Calculated properties

In the lab, TaC (Fm-3m) shows a volume of 11.04 Å³/atom (diffraction). Calculations on rock salt TaC (Fm-3m) with GGA-PBEsol yield a volume per atom of 10.9 Å³/atom.
Calculations on rubidium copper palladium bromide (Rb$_2$Cu$_2$PdBr$_6$) (C2/m) with r2SCAN+rVV10 yield a ΔE$_{hull}$ of 16 meV atom⁻¹, a cohesive energy per atom of 3.08 eV atom⁻¹ and a ρ of 4.72 g cm⁻³.